Computed values

Crystal	Space group	Case	experiment	Functional	Mean atomic volume [A^3/atom]
CoLa2O12Sr2W2	No. 166	-	-	PBEsol	12.4
CuMg6Ni	No. 38	-	-	r2SCAN	18.1
Al2C2Ta	No. 71	at 4.5 GPa	-	PET-OMAD-S (machine-learned potential)	11.5
In2O5Sn	No. 63	-	-	r2SCAN	14.1
RbLiCdCl4	P21/m	-	-	r2SCAN+rVV10	25.0
Ge2IrTa2	No. 127	-	-	r2SCAN	16.0
BaCu2O2	No. 141	+3% (110) biaxial strain	unstrained BaCu2O2 (I41/amd): volume = 16.48 Å³/atom (diffraction)	LDA	15.7
NiPtRuTa	No. 47	-	-	MACE-MPA-0 (machine-learned potential)	14.4
IrRh5Ta4	No. 2	-	-	r2SCAN	15.3
AlSiY	No. 63	-	volume = 19.57 Å³/atom (diffraction)	r2SCAN	19.6
CrN5Y3	No. 62	ISPIN = 1	-	r2SCAN	14.3
C6H3F3	No. 15	at 3 GPa	C6H3F3 (C2/c) at ambient pressure: volume = 11.65 Å³/atom (233 K, diffraction)	r2SCAN+D4	9.1